Computed values

Within vdW-DF3-opt2, brucite MDH in No. 164 is found to have an exfoliation energy of 31.5 meV Å⁻².
Within r2SCAN+U, CrOF in No. 29 is found to have a volume of 10.4 Å3/atom.
Within HSE06@PBE, high quartz (silicon(IV) oxide) (uniaxial strain ε = -1.2% along [1-100]) is found to have a calculated VBM–CBM gap of 7.39 eV. As measured, unstrained SiO2 (α-quartz, P3121) has a band gap of 8.9 eV.
Na₂Sr₃V₂F₁₂ in No. 12 was studied in r2SCAN+U, where its mass density equals 3.62 g/cm³ and its E_hull (compound itself excluded from the hull) equals 61 meV/atom.
Within r²SCAN, ScMnP in No. 62 is found to have a formation energy per atom of -1.10 eV per atom.
Within r2SCAN, from the optical spectrum, Li₂BiSb in No. 225 (wavelength: 300, thickness: 10) is found to have a plasma frequency ωp of the free electrons of 9.57 eV.
Within r2SCAN+U, NaNi₂F₆ in No. 44 is found to have a total magnetic moment per atom of 0.33 Bohr magnetons per atom.
Within r²SCAN, KZnSb in No. 198 is found to have a volume of 31.7 Å3/atom. Experimentally, KZnSb (P63/mmc) has a volume of 31.24 Å³/atom (diffraction).
KInO2 in R-3m was studied in r2SCAN+rVV10, where its mass density equals 5.40 g/cm³, its E_hull (compound itself excluded from the hull) equals -136 meV/atom and its cohesion energy equals 4.20 eV per atom.
CaNi₂Si₂ in No. 139 was studied in GGA-PBEsol, where its ρλ along the c-axis equals 10.99 10⁻¹⁶ Ω m².
GeH₃F in No. 36 was studied in r2SCAN+rVV10, where its mass density equals 2.45 g/cm³, its E_hull (compound itself excluded from the hull) equals 90 meV/atom and its cohesion energy equals 2.97 eV per atom.
Np₃Rh₃Ga₈ in No. 44 was studied in r²SCAN, where its largest site-resolved magnetic moment equals 3.68 μB, its saturation magnetization equals 0.00 T and its absolute value of the spin polarization at EF equals 0.0 %.
ordered GaSe₀.₅S₀.₅ in No. 62 was studied in r2SCAN+D4, where its m*_DOS,e equals 0.64 m0, its minimum energy separation to the next conduction band for states near the CBM equals 0.00 eV, its m*e along the lightest axis equals 0.28 m0, its heaviest principal electron mass equals 0.91 m0, its energy of the next band above the CBM at the same k-point, relative to the CBM equals 0.16 eV and its DOS effective mass md* for holes equals 1.01 m0.
Within r²SCAN, Al₄P₃N in No. 160 is found to have a volume of 17.8 Å3/atom.
ordered In₀.₅Ga₀.₅N in No. 115 was studied in MS2, where its formation energy per atom equals -0.15 eV per atom.
PdCuSnSb in No. 156 was studied in GGA-PBE, where its electronic density of states near the Fermi level (within about 0.2 eV) equals 0.390 states/eV per atom and its mean Fermi speed equals 8.898 10⁵ m/s.